crystal  symmetry  case  method  remark  result  experiment
orthorhombic Sr4V2O4(Se2O5)(SeO3)4  Fdd2, #43  -  PBE+D3  -  formation enthalpy -1.83 eV atom⁻¹  -
orthorhombic lithium orthothioborate (Li3BS3)  Pnma, #62  at 300 K  r²SCAN  -  lattice thermal conductivity along the a axis within a single 100 nm grain 2.4 W/(m·K); intragranular κ_lat along the b axis (grain size 100 nm) 1.9 W/(m·K); phonon thermal conductivity in the c direction inside one 100 nm grain 2.2 W/(m·K)  -
monoclinic La3CoIn  C2/m, #12  -  r²SCAN  -  indium 5s occupation number per atom 1.2; DOS-weighted average of E − EF over occupied In 5s states -5.36 eV; indium 5p occupation number per atom 2.1; DOS-weighted average of E − EF over occupied In 5p states -1.42 eV  -
orthorhombic CaCuIn4  Cmcm, #63  -  r²SCAN  -  elastic modulus c44 22.6 GPa; elastic modulus c55 36.5 GPa; elastic modulus c66 19.3 GPa  -
monoclinic Sr2CdUO6  P21/c, #14  -  HSE06  -  calculated E_gap 3.77 eV  -
tetragonal BaMgAl  I4/mmm, #139  -1% uniaxial strain along [110]  PET-OMAD-S (machine-learned potential)  -  lowest optical-branch frequency at the BZ center (negative for an imaginary mode) 63.63 cm⁻¹  -
monoclinic VCrMn4Co6B6  Pm, #6  -  r²SCAN  -  B0 240 GPa  -
monoclinic Ge(BF4)2  C2/m, #12  -  r²SCAN+rVV10  -  calculated rate of change of the minimum vertical gap with the natural logarithm of volume -2.80 eV; bulk modulus 31.7 GPa  -
monoclinic SrYBS4  P21/m, #11  neutral point defect V_B, B-rich  r²SCAN  Another defect let the crystal relax to a form that is 3 meV per atom lower, so the crystal is unstable at 0 K, and these numbers are for the undistorted form  formation energy before relaxation 4.82 eV  -
monoclinic CaAu2GeSe2S2  C2, #5  -  r²SCAN+rVV10  -  first-neighbor distance r(Ge–S) 2.25 Å; first-neighbor distance r(Au–S) 2.32 Å; first-neighbor distance r(Ge–Se) 2.38 Å; first-neighbor distance r(Au–Se) 2.43 Å; first-neighbor distance r(Ca–S) 2.79 Å  -
orthorhombic CaAlGa2  Cmcm, #63  -  r²SCAN+rVV10  -  cell volume per atom 19.9 Å^3/atom  -
BaTiO3  Amm2  Ta on Ti's site, in the growth that favours it most  r²SCAN with HSE06 band edges  further charges may be stable; By its imaginary polar vibration the perfect crystal would distort at 0 K, and these numbers are for the undistorted form  midgap formation energy -1.40 eV  -
monoclinic Cs12Cu5V6O24  C2/m, #12  -  r²SCAN+U  -  calculated E_gap 1.48 eV  -
cubic ScAgSn  F-43m, #216  -  r²SCAN  -  scandium 3d occupation number per atom 1.8; DOS-weighted average of E − EF over occupied Sc 3d states -2.10 eV; silver 4d occupation number per atom 9.7; DOS-weighted average of E − EF over occupied Ag 4d states -5.99 eV; tin 5s occupation number per atom 1.5; DOS-weighted average of E − EF over occupied Sn 5s states -7.81 eV  -
tetragonal Sr3Te2S  I4/mmm, #139  point defect N_Te  r²SCAN+rVV10 with HSE06 band edges  -  transition level ε(0/-) measured from the VBM 1.08 eV; transition level ε(0/-) measured down from the CBM 1.43 eV  -
orthorhombic CuZnRhO4  Imma, #74  at 600 K  r²SCAN  -  phonon thermal conductivity 10 W/(m·K); phonon thermal conductivity of the isotopically pure crystal 10 W/(m·K); lattice thermal conductivity of a polycrystal with 100 nm grains 5.9 W/(m·K); lattice heat diffusivity 2.8 mm²/s; CV/V 3.64 MJ/(m³ K); heat-capacity-weighted anharmonic phonon linewidth as a percentage of frequency 2.8  -
rhombohedral Na2PbHgCl6  R3, #146  -  LDA  -  cell volume per atom 24.5 Å^3/atom  -
Nb5Ga2Ge  I4/mcm  -  r²SCAN  -  average Bader volume per Nb atom 16.3 Å3; average Bader volume per Ga atom 17.9 Å3; average Bader volume per Ge atom 17.2 Å3  -
tetragonal V2WMn3  P4/mmm, #123  -  r²SCAN  -  vanadium electric field gradient (Vzz) -0.07 ×10²¹ V/m²; EFG asymmetry parameter η at the V site 0.00; size of the V NMR quadrupolar coupling CQ 0.090 MHz; highest V NQR frequency 0.019 MHz; tungsten electric field gradient (Vzz) 5.05 ×10²¹ V/m²; EFG asymmetry parameter η at the W site 0.00  -
cubic Zr3Ti2TaO  Fd-3m, #227  -  r²SCAN  -  B0 141 GPa  -
orthorhombic magnesium telluride (MgTe)  Cmcm, #63  -  HSE06  -  calculated smallest valence-to-conduction band separation at the same k-point 3.30 eV; calculated E_gap with SO coupling 3.06 eV; calculated Eg^dir (with SOC) 3.12 eV  MgTe (F-43m): band gap = 3.67 eV (2 K), band gap = 3.6 eV
Ta2NiRu  I4/mmm  -  r²SCAN  -  resistivity × MFP, worst axis 16.2 ×10⁻¹⁶ Ω m²  -
IrBiAs  P21/c  -  HSE06  -  calculated E_gap 0.38 eV  -
HfNi2Pt  Cmcm  -  r²SCAN  -  interband ε2 at 3 eV 20; interband ε2 at 5 eV 10  -